Calculated properties

According to r²SCAN, orthorhombic Hf3Zr3Sn2 (Pmmm) has a D(EF) of 0.83 per eV per atom.

According to optB88-vdW, Lu3Zn2Ga (P4/mmm) has a DOS within ~0.2 eV of EF of 0.763 states/eV per atom.

According to r²SCAN, cubic NbWMn4 (F-43m) has a mean Bader atomic volume of niobium of 14.9 Å³, a mean Bader atomic volume of tungsten of 19.5 Å³ and a mean Bader atomic volume of manganese of 12.5 Å³.

At the r²SCAN level, orthorhombic MgNi4O6 (Cmcm) shows a theoretical Eg of 0.00 eV.

According to r²SCAN, trigonal BaPdWO6 (P312) has an εs of 16.1.

According to Boltzmann equation in the hybrid HSE06, gamma-trisilicon tetranitride has a κC/(κP + κC) at room temperature (phonon BTE, HSE06) of 1.22 %, a highest-to-lowest directional ratio of lattice thermal conductivity κl at room temperature obtained by solving the BTE with HSE06 of 1.00, a HSE06-BTE phonon thermal conductivity at room temperature, minimised over all directions of 135.34 W/m·K, an average phonon linewidth as a percentage of frequency at room temperature from a BTE calculation at the HSE06 level of 0.28 % and a directionally averaged HSE06 κL at room temperature of 135.34 W/m·K. In the lab, Si3N4 (phase not stated) shows a thermal conductivity of 29 W/(m K) (ceramic, 298 K, hot-pressed).

At the r2SCAN+rVV10 level, ScB2 (10-11) on an AlB2-type YSi2 (10-10) substrate shows an ideal work of separation of 2.64 J/m2, a shortest interatomic distance across the interface of 1.99 Å and a work function difference (ScB2 minus YSi2) of -0.79 eV.

According to optB88-vdW, monoclinic Ta5Pt (C2/m) (+0.75% biaxial strain parallel to (100)) has a DOS within ~0.2 eV of EF of 0.689 states/eV per atom, an E_strain of 1.882 meV per atom and a mean in-plane stress (negative in compression) of 2.028 GPa.

At the r²SCAN level, Heusler Co2TiSn shows a shear modulus μ of 92 GPa and an elastic modulus (E) of 234 GPa.

According to r²SCAN, V_N⁰ in orthorhombic CaInN (Pmma) (μ_N at the N-rich limit) has an E_form of -0.35 eV.

At the B3LYP level, tetragonal BaMn2Sb2 (I4/mmm) shows a theoretical Eg of 1.50 eV. Experiment gives it a band gap of 0.41 eV (tetragonal ThCr2Si2-type, four-probe electrical resistivity).

At the HSE06 level, trigonal Bi2Ge2Se5 (P-3m1) shows a theoretical Eg of 0.79 eV.

According to r2SCAN+U, monoclinic CaNiScO4 (P2/c) has a mass density of 3.90 g/cm3 and a decomposition energy (negative if stable) of 50 meV per atom.

According to r2SCAN+rVV10, tetragonal Sr4CoAu (P4/mmm) has a DOS within ~0.2 eV of EF of 0.781 states/eV per atom, a spin polarisation in the vicinity of the Fermi level of -21.78 % and a largest local magnetic moment (spin contribution) of 1.805 μ_B.

At the r2SCAN shifted to the HSE06 gap level, orthorhombic AgPtInO4 (Imma) shows a theoretical E_onset − Eg of 0.73 eV, a direct optical absorption onset E_onset at 10 μm⁻¹ of 3.11 eV, an α_direct at λ = 589 nm of 0.00 per μm and a photovoltaic efficiency limit of a 0.5 μm film from direct optical transitions of 7.0 %.

At the r²SCAN level, hexagonal HfNiP (P63/mmc) shows an absolute value of the nuclear quadrupole coupling constant of nickel of 2.53 MHz, a highest Ni NQR frequency of 1.26 MHz, a principal component of the electric field gradient at the phosphorus site of 1.68 ×10²¹ V/m² and an asymmetry parameter η of the P EFG tensor of 0.00.

At the r²SCAN level, trigonal TiV2MoN4 (P3m1) shows a DOS within ~0.4 eV of EF of 0.407 states/eV per atom.

According to r²SCAN, monoclinic Ge2SiO6 (C2/c) has an εs of 4.7.

At the r2SCAN+U+rVV10 shifted to the HSE06 gap level, MnSnF4 (C2) shows a static refractive index n(0) of 1.72, an electronic dielectric constant of 2.96, a 589 nm refractive index of 1.76, an optical birefringence (λ → ∞) of 0.067, a birefringence at 589 nm of 0.083 and an Abbe coefficient of 26.

At the DSH level, tetragonal carbon dioxide (P42/mnm) shows a theoretical direct band gap of 12.46 eV.

According to r²SCAN, β-cadmium diphosphide has a theoretical Eg of 1.66 eV. In experiments on it, the band gap is 2.02 eV (single crystal, 293 K).

According to LDA, hexagonal CuZn2Ge (P63/mmc) (constrained to the IrZn2Ge lattice) has a DOS within ~0.2 eV of EF of 0.300 states/eV per atom.

At the r²SCAN level, orthorhombic Fe5Pt6Ge (Immm) (remark: metallic, and in good metals electrons carry most of the heat) shows a B/G of 2.61, a longitudinal elastic wave velocity (vl) of 4.61 km/s, a transverse elastic wave velocity vt of 2.32 km/s, a mean sound speed of 2.61 km/s, a characteristic Debye temperature Θ of 321 K and a minimum lattice thermal conductivity κ_min of 0.88 W/m·K.

At the r²SCAN level, hexagonal BeMoN2 (P63mc) shows an E above hull of 49 meV per atom, a cohesive energy of 5.62 eV/atom and a mass density of 6.18 g/cm3.

At the r²SCAN level, cubic Sr3Ni4Zn4 (I-43m) shows a cell volume per atom of 19.4 Å³ per atom.

According to r²SCAN, HfIrAuZn (I-4m2) has a cell volume per atom of 16.1 Å³ per atom.

According to r²SCAN, hexagonal TlBa3N3 (P63/m) has a cell volume per atom of 24.4 Å³ per atom.

According to r2SCAN+U, CuNi2IrO6 (R3) (remark: metallic, and in good metals electrons carry most of the heat) has a B/G of 2.59, a longitudinal elastic wave velocity (vl) of 6.00 km/s, a transverse elastic wave velocity vt of 3.03 km/s, a mean sound speed of 3.40 km/s, a characteristic Debye temperature Θ of 470 K and a minimum lattice thermal conductivity κ_min of 1.4 W/m·K.

According to r2SCAN+U shifted to the HSE06 gap, monoclinic V2(PO4)3 (P21/c) has a theoretical E_onset − Eg of 0.05 eV, a direct optical absorption onset E_onset at 10 μm⁻¹ of 2.30 eV, an α_direct at λ = 589 nm of 3.0 per μm and a photovoltaic efficiency limit of a 0.5 μm film from direct optical transitions of 20.9 %.

At the r2SCAN+rVV10 level, orthorhombic FrP5 (Pmc21) shows an E above hull of 1 meV per atom, a mass density of 3.81 g/cm3 and a heat of formation with spin-orbit effects included of -0.307 eV/atom.

According to r²SCAN, tetragonal Cu7Ag2 (I4/mmm) has a shear modulus μ of 27.8 GPa, an elastic modulus (E) of 78.3 GPa, a negative ratio of transverse to axial strain of 0.41, a mass density of 9.54 g/cm3, a modulus of hydrostatic compression of 141 GPa and a universal anisotropy index A^U of 32.

According to r²SCAN, Sr3Al3NbSi2O14 (P321) (at 300 K) has a κL along a of 2.3 W/m·K, a lattice thermal conductivity along the b axis of 2.3 W/m·K and a phonon thermal conductivity parallel to c of 3.2 W/m·K.